First-principles data

Formula; Space group; Case; Method; Remark; Result; expt.
AgHg₂BSe₄; I4̄; -; HSE06 + SOC; -; "ratio of electrical conductivity to relaxation time at 300 K without doping 7e-06 ×10¹⁸ per Ω m s; ratio of electrical conductivity to relaxation time at 600 K without doping 0.0083 ×10¹⁸ per Ω m s; ratio of electrical conductivity to relaxation time at 900 K without doping 0.13 ×10¹⁸ per Ω m s"; -
Sr₂NiTeO₆; Fm3̄m; -; r2SCAN+U; -; conduction-band effective mass 0.34 m_e; -
C₁₂H₁₄Cl₄N₂Pt; P1̄; -; r2SCAN+rVV10; -; "number of 2p electrons per carbon atom in filled states 2.7; band center ε_2p − E_VBM of occupied C states -5.73 eV; number of 3p electrons per chlorine atom in filled states 5.5; band center ε_3p − E_VBM of occupied Cl states -2.62 eV"; -
Zr₂TiPd₂Ni₂As₄; Pm; +1.5% biaxial strain in the (001) plane; PBEsol; -; "optical reflectivity at a wavelength of 589 nm 51.40 %; real part of the complex refractive index at 589 nm 3.507; k (589 nm) 2.924; real part of the complex refractive index at 193 nm 1.831; k (193 nm) 2.154"; -
TaO; Pm3̄m; -; r2SCAN; -; average volume per atom 12.4 Å³ per atom; TaO (Fm-3m): volume = 10.50 Å³/atom (diffraction)
C₁₂H₂₆S₂; P1̄; -; r2SCAN+rVV10; -; "24 component of the elastic stiffness tensor in Voigt notation 6.8 GPa; 25 component of the elastic stiffness tensor in Voigt notation -5.1 GPa; 26 component of the elastic stiffness tensor in Voigt notation -3.0 GPa; 34 component of the elastic stiffness tensor in Voigt notation 15.5 GPa; 35 component of the elastic stiffness tensor in Voigt notation -11.8 GPa; 36 component of the elastic stiffness tensor in Voigt notation -7.4 GPa"; -
monoclinic NbAs₂ (001)/trigonal MgBe₂N₂ (101̄1); -; -; r2SCAN+rVV10; this method failed a lab check: work of separation; work of separation W_sep 1.06 J/m2; -
Y₈GeSb₄Se₃; R3̄m; -; r2SCAN+rVV10; -; "Y 4d partial density of states at the Fermi level per eV per Y atom 0.37; Ge 4s partial density of states at the Fermi level per eV per Ge atom 0.002; Ge 4p partial density of states at the Fermi level per eV per Ge atom 0.11; Sb 5s partial density of states at the Fermi level per eV per Sb atom 0.002; Sb 5p partial density of states at the Fermi level per eV per Sb atom 0.082; Se 4p partial density of states at the Fermi level per eV per Se atom 0.046"; -
CaRh₂In₉; P6/mmm; -; r2SCAN; -; "intraband plasma frequency 3.57 eV; root mean square (RMS) electron velocity on the Fermi surface 5.98 ×10⁵ m/s; bulk resistivity × electron mean free path 26.0 ×10⁻¹⁶ Ω m²; minimum plasma energy ħω_p 3.41 eV; largest principal plasma frequency 3.87 eV; product of resistivity and electron mean free path along the most favourable axis 23.2 ×10⁻¹⁶ Ω m²"; -
largely disordered Tc₃Zr in contact with HfO₂, with 7 interfacial O atoms per nm²; -; -; r2SCAN; a learned potential made the glass; work function of the separated electrode 4.832 eV; -
Pd₈GaSb₂; C2/m; -; r2SCAN; -; "Pd 4d partial density of states at the Fermi level per eV per Pd atom 0.25; Ga 4s partial density of states at the Fermi level per eV per Ga atom 0.059; Ga 4p partial density of states at the Fermi level per eV per Ga atom 0.35; Sb 5s partial density of states at the Fermi level per eV per Sb atom 0.060; Sb 5p partial density of states at the Fermi level per eV per Sb atom 0.44"; -
TlNO₂; P3₁21; -; HSE06; -; calculated E_gap 3.20 eV; -
SrRh₂B₂N; I4/mmm; -; r2SCAN; -; calculated E_gap 0.00 eV; -
NbWB₃(111); Cmcm; -; r2SCAN; -; WF 4.43 eV; -
ZrFePd6; P4/mmm; -; r2SCAN + SOC; -; magnetization due to electron spin 0.43 T; -
Ti₄PN₂; Cmcm; -; r2SCAN; -; "average net Bader charge per Ti atom 1.42 e; average net Bader charge per P atom -1.89 e; average net Bader charge per N atom -1.89 e"; -
La2Pd4ZnSb3; P-4m2; -; r2SCAN; -; "number of 3d electrons per zinc atom in filled states 10; centroid of the occupied Zn 3d PDOS (EF = 0) -7.43 eV; number of 5s electrons per antimony atom in filled states 1.5; centroid of the occupied Sb 5s PDOS (EF = 0) -10.13 eV; number of 5p electrons per antimony atom in filled states 3.6; centroid of the occupied Sb 5p PDOS (EF = 0) -3.47 eV"; -
MnSbO₄; Cmmm; -; HSE06; -; largest unsigned sphere-projected magnetic moment among manganese sites 3.37 μ_B; -
AlAs/GaP heterostructure, coherently strained to (001)-oriented GaP₀.₈₇₅Sb₀.₁₂₅; -; -; HSE06 + SOC; -; "conduction band offset ΔEc (positive if lower in the first layer) 0.268 eV; valence band offset ΔEv (positive if lower in the second layer) -0.042 eV; calculated energy gap of the first layer 1.761 eV; calculated energy gap of the second layer 1.987 eV"; -
ZnAlSbTe; R3m; electrons; r2SCAN + SOC; -; "Seebeck coefficient at 900 K and a carrier concentration of 1e+18 cm⁻³ -623 uV/K; Seebeck coefficient at 900 K and a carrier concentration of 1e+19 cm⁻³ -434 uV/K; Seebeck coefficient at 900 K and a carrier concentration of 1e+20 cm⁻³ -281 uV/K; Seebeck coefficient at 900 K and a carrier concentration of 1e+21 cm⁻³ -147 uV/K"; -
CsRbSiTe₃; C2/m; -; r2SCAN + SOC; -; r2SCAN band gap with spin-orbit coupling 1.20 eV; -
TiMn; P4/nmm; -; LDA; -; "density of states N(E) averaged over approximately EF ± 0.2 eV 1.300 states/eV per atom; ⟨vF⟩ 2.312 10⁵ m/s"; -
PbSn₄Te₅; R3̄m; -; MACE-MPA-0 (machine-learned potential); -; minimum optical phonon frequency ω_min at the Γ point (imaginary modes negative) 10.84 cm⁻¹; -
Sc₆Pd₇Al₁₆; Fm3̄m; -; r2SCAN; -; "F_vib(50 K) 40 meV/atom; F_vib(100 K) 38 meV/atom; F_vib(200 K) 24 meV/atom; F_vib(298 K) 0.0 meV/atom; F_vib(600 K) -115 meV/atom; F_vib(1000 K) -326 meV/atom"; -